When a La2CuSi2(010) slab [C2/m] (4.2 Å film) is calculated with HSE06, the theoretical band gap is 0.00 eV.
When elpasolite cesium sodium bismuth chloride (on the r2SCAN+rVV10 structure) is calculated with r²SCAN0, the theoretical band gap is 5.68 eV. When it is measured, the optical gap is 3.42 eV (UV-vis absorption).
When a random alloy of Sr0.65Ba0.35WO4 [I41/a] is calculated with HSE06, the theoretical band gap is 6.16 eV.
When Ni2RhCu [P4/mmm] is calculated with HSE06, the theoretical band gap is 0.00 eV.
We ran HSE06 on CsKNa2Li12Si4O16 [I4/m] and found that its theoretical band gap is 6.73 eV.
When NaAlMo2O8 (sodium aluminum molybdate) [P-3m1] is calculated with HSE06, the theoretical band gap is 5.51 eV. When NaAlMo2O8 (monoclinic, C2/c) is measured, the optical gap is 4.5 eV (ceramic, diffuse reflectance).
When CrWB8 [P2/m] (1 + 1 superlattice) is calculated with PBEsol+DMFT, the theoretical band gap is 0.00 eV.
We ran HSE06 on Cs2AgScCl6 [Fm-3m] and found that its theoretical band gap is 4.93 eV.
We ran HSE06 on Cd6Se2TeS3 [P1] and found that its theoretical band gap is 1.65 eV.
When Rb4ZrTiBi4 [I222] is calculated with HSE06, the theoretical band gap is 0.64 eV.
We ran HSE06 on chalcopyrite copper iron sulfide and found that its theoretical band gap is 1.58 eV. In the lab, it shows a band gap of 0.53 eV.
When fergusonite LaNbO4 [C2/c] is calculated with HSE06, the theoretical band gap is 5.37 eV. Experiment gives it an optical gap of 4.35 eV (from a fit that allows for excitons, at an unstated temperature, by diffuse reflectance, on a powder).